We ran r²SCAN+rVV10 on the iron vanadium selenide FeVSe₂ in P4̄m2, no. 115 and found that its shortest Fe–Se distance is 2.46 Å and its shortest V–Se distance is 2.46 Å.
We ran r²SCAN+rVV10 on C₁₇H₁₄O₅S in P1̄, no. 2 and found that its conduction-band effective mass is 3.90 mₑ.
When the In-Ga-Sn compound In₄GaSn₂ in R3̄m, no. 166 is calculated with r2SCAN meta-GGA, the number of electrons in occupied 4p states per Ga atom is 1.9, the centre of gravity of the occupied Ga 4p states with respect to the Fermi energy is -3.19 eV, the number of electrons in occupied 5s states per Sn atom is 1.4, the centre of gravity of the occupied Sn 5s states with respect to the Fermi energy is -6.90 eV, the number of electrons in occupied 5p states per Sn atom is 2.5 and the centre of gravity of the occupied Sn 5p states with respect to the Fermi energy is -2.85 eV.
We ran optB86b-vdW on the bismuth manganese oxide BiMn₂O₅ in Pbam, no. 55 and found that its compression modulus is 151 GPa. Experimentally, it has a bulk modulus of 138 GPa (synchrotron powder XRD in diamond anvil cell).
We ran r2SCAN meta-GGA on Ni2InAs in Pmmn (spin-orbit: if heavy) and found that its r2SCAN resistivity of a square wire of width 8 nm at 300 K, including any spin-orbit correction is 16.7 μΩ cm.
We ran r²SCAN+rVV10 with HSE06 band edges on R-3m Sr3P2O8(0001) on P42/mnm CoF2(101) and found that its valence band lineup (Sr₃P₂O₈ measured from CoF₂) is 1.72 eV and its conduction band lineup (Sr₃P₂O₈ measured from CoF₂) is 4.29 eV.
When Ge4SeS3 in P-1 is calculated with r²SCAN+rVV10, the second-order elastic constant C11 is 88.5 GPa, the second-order elastic constant C12 is 13.4 GPa, the second-order elastic constant C13 is 10.7 GPa, the second-order elastic constant C22 is 99.8 GPa, the second-order elastic constant C23 is 11.8 GPa and the second-order elastic constant C33 is 48.0 GPa.
We ran r²SCAN + spin-orbit coupling on holes in the valence band of InP (indium monophosphide) and found that its max. power factor/τ (Seebeck magnitude ≥ 100 μV/K, T = 300 K) is 14 ×10¹⁰ W/(m K² s).
When a (100)-oriented surface of SrNbNO₂ in I4cm, no. 108 (5.5 Å thick) is calculated with r2SCAN meta-GGA, the surface EA is 1.80 eV.
When C₁₄H₁₅BrO₃ in P2₁, no. 4 is calculated with r²SCAN+rVV10, the energy spacing of the two uppermost valence bands is 0.00 eV.
We ran r²SCAN+rVV10 on C₁₃H₁₀Cl₂N₂PdS in P1̄, no. 2 and found that its number of electrons in occupied 2p states per N atom is 3.1, its N 2p-band center vs. VBM (occupied states) is -5.21 eV, its number of electrons in occupied 1s states per H atom is 0.7, its H 1s-band center vs. VBM (occupied states) is -5.94 eV, its number of electrons in occupied 4d states per Pd atom is 8.8 and its Pd 4d-band center vs. VBM (occupied states) is -1.94 eV.
We ran r2SCAN meta-GGA on Ca6GeO8 in Fm-3m (at 300 K) and found that its 50% quantile of the κL-weighted phonon frequency distribution is 78 cm-1 and its 90% quantile of the κL-weighted phonon frequency distribution is 215 cm-1.
When CuAlSeS in I212121 is calculated with HSE06 hybrid DFT, the κ_lat (a axis, 300 K, HSE06 BTE) is 4.99 W/mK, the κL along b at 300 K (BTE, HSE06) is 4.63 W/mK, the lattice thermal cond. κ_latt ∥ c (T = 300 K, HSE06, Boltzmann eq.) is 5.09 W/mK, the MFP below which phonons contribute 50% of κ_lat at 300 K (HSE06, BTE) is 141.2 nm, the Tr(κL)/3 of the isotope-pure crystal at 300 K from the phonon Boltzmann equation with HSE06 is 4.94 W/mK and the HSE06-BTE ratio of four-phonon to total scattering for heat-conducting modes at T = 300 K is 13.9 %.
When electrons in tetragonal BaO2 in I4/mmm is calculated with r²SCAN + spin-orbit coupling, the peak τ-scaled power factor σS²/τ at 300 K is 4.0 ×10¹⁰ W/(m K² s), the peak τ-scaled power factor σS²/τ at 600 K is 11 ×10¹⁰ W/(m K² s) and the peak τ-scaled power factor σS²/τ at 900 K is 21 ×10¹⁰ W/(m K² s).
We ran r²SCAN+rVV10 with HSE06 band edges on an antimony dopant on a tellurium site (Sb_{Te}) in CdMoTeO₆ (cadmium telluromolybdate) in P4̄2₁m, no. 113 (under the most favorable growth conditions for the defect) and found that its formation energy with the Fermi level at midgap is 1.24 eV.
We ran r2SCAN meta-GGA on 6H-SiC(0001) covered by PtSn and found that its interfacial energy γ is 1.34 J m-2.
When Cu₃NbS₄(110) (P4̄3m) on GaAs(110) (F4̄3m) is calculated with r²SCAN+rVV10, the minimum interfacial distance is 2.30 Å.
When the lanthanum rhodium silicide La₃Rh₂Si₄ in C2/m, no. 12 is calculated with r2SCAN meta-GGA, the ε2 at 0.5 eV excluding the intraband (Drude) term is 63, the ε2 at 0.75 eV excluding the intraband (Drude) term is 34, the ε2 at 1 eV excluding the intraband (Drude) term is 30, the ε2 at 1.25 eV excluding the intraband (Drude) term is 24, the ε2 at 1.5 eV excluding the intraband (Drude) term is 17 and the ε2 at 2 eV excluding the intraband (Drude) term is 13.
When C₁₄H₁₄ClNO₆ in P1̄, no. 2 is calculated with r²SCAN+rVV10, the main component Vzz of the EFG tensor at N is -5.98 ×10²¹ V/m², the EFG asymmetry (N) is 0.69, the modulus of the nitrogen nuclear quadrupole coupling e²Qq/h is 2.96 MHz, the highest-frequency N NQR line is 2.73 MHz, the main component Vzz of the EFG tensor at Cl is 34.2 ×10²¹ V/m² and the EFG asymmetry (Cl) is 0.12.
We ran r²SCAN and r²SCAN+rVV10 on Se (elemental selenium) in C222₁, no. 20 (remark: signs depend on the cell's orientation) and found that its Pockels coefficient r63 is -3.87 pm/V, its Pockels coefficient r41 is -3.07 pm/V and its Pockels coefficient r52 is -2.84 pm/V.
When the hafnium cobalt nickel silicide HfCoNiSi₃ in R3m, no. 160 (+0.5% (0001) biaxial strain) is calculated with PET-OMat-S (machine-learned potential), the average volume per atom is 14.7 Å³ per atom.
We ran r²SCAN + spin-orbit coupling on W₂SeS₃ in P6̄m2, no. 187 (remark: The undoped crystal's own electrons and holes change the coefficient by 10 μV/K or more up to 10¹⁸ per cm³ at 900 K, and the second set's often at heavier doping and lower temperature too. Those values hang on the gap, and on giving electrons and holes the same relaxation time. r2SCAN usually makes a gap too narrow. HSE06 gives these bands a gap of 1.14 eV) and found that its thermopower S (undoped, a direction, 600 K) is -208 μV/K and its thermopower S (undoped, a direction, 900 K) is -172 μV/K.
When a LiCl(100) (Fm3̄m)/Li₃NbO₄(100) (I4̄3m) heterostructure is calculated with r²SCAN+rVV10 with HSE06 band edges, the valence band lineup (LiCl measured from Li₃NbO₄) is -0.0960 eV and the conduction band lineup (LiCl measured from Li₃NbO₄) is 2.31 eV.
When orthorhombic strontium tin oxide in Pnma, no. 62 is calculated with r2SCAN meta-GGA, the G is 85.6 GPa, the Young's modulus (Y) is 218 GPa, the ν is 0.28, the density is 6.37 g/cm^3, the incompressibility K is 162 GPa and the universal elastic anisotropy index is 0.04. As measured, SrSnO3 (Pnma) has a density of 6.434 g/cm³ (perovskite, from unit-cell volume).